First-principles data

With a hybrid's calculation of manganese's light (HSE06 ΔSCF on r2SCAN+U's structure, scaled to measurement), we obtain for MgCl₆ in No. 2 an emission energy Eem of Mn²⁺ of 1.528 eV.
Calculations on grossular garnet Ca₃Al₂Si₃O₁₂ with a hybrid's calculation of manganese's light (HSE06 ΔSCF on r2SCAN+U's structure, scaled to measurement) yield an emission energy Eem of Mn²⁺ of 2.16 eV.
With a hybrid's calculation of manganese's light (HSE06 ΔSCF on r2SCAN+U's structure, scaled to measurement), we obtain for MgCl₂·H₂O in No. 62 an emission energy Eem of Mn²⁺ of 1.815 eV.
Calculations on CuZn₂AlS₄ in No. 121 with a hybrid's calculation of manganese's light (HSE06 ΔSCF on r2SCAN+U's structure, scaled to measurement) yield an emission energy Eem of Mn²⁺ of 2.082 eV.
Calculations on Sr₃Mg₃Te₂O₁₂ in No. 230 with a hybrid's calculation of manganese's light (HSE06 ΔSCF on r2SCAN+U's structure, scaled to measurement) yield an emission energy Eem of Mn²⁺ of 2.32 eV.
Calculations on Mg₄HgS₅ in No. 160 with a hybrid's calculation of manganese's light (HSE06 ΔSCF on r2SCAN+U's structure, scaled to measurement) yield an emission energy Eem of Mn²⁺ of 2.16 eV.
With a hybrid's calculation of manganese's light (HSE06 ΔSCF on r2SCAN+U's structure, scaled to measurement), we obtain for Ba2CaTeO6 in Fm-3m an emission energy Eem of Mn²⁺ of 2.352 eV.
Calculations on Cs₃Zn₂F₇ in No. 139 with a hybrid's calculation of manganese's light (HSE06 ΔSCF on r2SCAN+U's structure, scaled to measurement) yield an emission energy Eem of Mn²⁺ of 2.2 eV.
Calculations on Mg3ZnO4 in I4/mmm (ion: Mn2+, site: Mg) with a hybrid's calculation of manganese's light (HSE06 ΔSCF on r2SCAN+U's structure, scaled to measurement) yield an emission energy Eem of Mn²⁺ of 1.68 eV.
Calculations on sodalite-type C4A3 with a hybrid's calculation of manganese's light (HSE06 ΔSCF on r2SCAN+U's structure, scaled to measurement) yield an emission energy Eem of Mn²⁺ of 2.46 eV.
With a hybrid's calculation of manganese's light (HSE06 ΔSCF on r2SCAN+U's structure, scaled to measurement), we obtain for double perovskite barium calcium tungsten oxide in No. 225 an emission energy Eem of Mn²⁺ of 1.95 eV.